| Crystal | Space group | System | Functional | Remark | Result | measured |
|---|---|---|---|---|---|---|
| ordered InTe0.5Se0.5 | P-6m2 | - | r2SCAN+rVV10 | - | net magnetization 0.00 μ_B/atom | - |
| Cu2SiS3 | Imm2 | - | r2SCAN+rVV10 | - | average volume per atom 17.2 Å^3/atom | - |
| TiAu2In | Fm-3m | - | PET-OMAD-S (machine-learned potential) | without LO-TO splitting | maximum zone-center phonon frequency (no LO-TO splitting) 150 cm-1 | - |
| FeV3O9 | C2/c | - | r2SCAN+U | - | E_form -2.19 eV per atom | - |
| NaPbBiSe3 | Pm | - | r2SCAN+rVV10 | - | net magnetization 0.00 μ_B/atom | - |
| germanium(II) sulfide | R3m | - | DFT-LDA | - | Hill shear modulus 43.50 GPa; E_Hill 105.4 GPa; elastic constant C11 138.8 GPa; elastic constant C12 28.11 GPa; elastic constant C13 40.28 GPa | - |
| InGaSbP3 | P3m1 | - | PET-OMAD-S (machine-learned potential) | - | elastic constant C44 27.12 GPa; Poisson's ratio (Hill) 0.375; vL (polycrystal) 3.979 km/s; polycrystalline transverse sound velocity 1.782 km/s; Debye temperature from elastic wave velocities 206.3 K | - |
| cubic SrTiO3 | Pm-3m | +1% uniaxial strain along [111] | HSE06 hybrid DFT | doubtful: it includes the strain energy of another functional's geometry | energy difference ΔE with respect to the unstrained lattice -1.153 meV atom⁻¹ | - |
| Hf2Bi | C2/m | no spin | r2SCAN+rVV10 | - | density ρ 13.38 g/cm^3; cohesive energy Ec 5.52 eV per atom; D(EF) 0.38 per eV per atom | - |
| Pb3FeO4(OH) | P63 | - | r2SCAN+U | - | density ρ 8.55 g/cm^3; energy above the convex hull of competing phases 141 meV atom⁻¹ | - |
| Pb4SnSeTe4 | Imm2 | - | GGA-PBEsol | doubtful: it includes the strain energy of another functional's geometry | E_form -0.37 eV per atom | - |
| tetragonal InTe | I4/mcm | - | HSE06 hybrid DFT | - | theoretical energy gap 0.36 eV | band gap 0.22 eV (polycrystal, optical absorption) |
| Pb4AlSb3O13 | R3m | - | r2SCAN meta-GGA | - | E_form -1.72 eV per atom | - |
| rubidium azide | P4/mmm | at a pressure of 12 GPa | SCAN | - | theoretical energy gap 4.18 eV | - |
| SrNi4O8 | R-3m | - | r2SCAN+U | - | theoretical lowest direct bandgap 0.52 eV | - |
| ZrO2 | I4/m | - | HSE06 hybrid DFT | - | theoretical energy gap 5.85 eV | ZrO2 (monoclinic, P21/c): band gap 5.83 eV (direct) |
| SrAsH | R3m | - | r2SCAN with independent particles and r2SCAN's gap, where absorption reaches 1 per μm | by direct transitions alone, 1.00 eV above the indirect gap | threshold energy hν for an absorption coefficient of 1 per micron 2.01 eV | - |
| Nb2MoRu | P4/mmm | - | PET-MAD-S 1.6 (machine-learned potential) | - | bulk modulus B0 178 GPa | - |
| Y3Ru2Ge3 | Cmcm | - | r2SCAN meta-GGA | - | average volume per atom 20.1 Å^3/atom | - |
| 2H-carborundum | - | at a pressure of 6 GPa | HSE06+D3(BJ) | - | theoretical direct gap Eg,dir 5.142 eV | SiC (cubic, F-43m) at ambient pressure: smallest direct gap 6.0 eV (300 K) |
| PrCrGe3 | P63/mmc | - | r2SCAN meta-GGA | 4f moments left out | net magnetization 0.00 μ_B/atom | - |
| AlB2-type titanium diboride | - | +2.4% uniaxial deformation along [1-100], cell otherwise fixed | r2SCAN meta-GGA | - | lowest zone-centre optic mode frequency (negative when imaginary) 492.2 cm-1; λep 0.124; average distance an electron travels between collisions at 300 K 36.19 nm | - |
| La2Ir3Al | R-3m | - | r2SCAN meta-GGA | - | density ρ 12.72 g/cm^3; energy above the convex hull of competing phases 13 meV atom⁻¹; cohesive energy Ec 6.34 eV per atom; D(EF) 0.34 per eV per atom | - |
| LiPbF3 | Pm-3m | - | GGA-PBEsol | - | lowest zone-centre optic mode frequency (negative when imaginary) -82.01 cm-1 | - |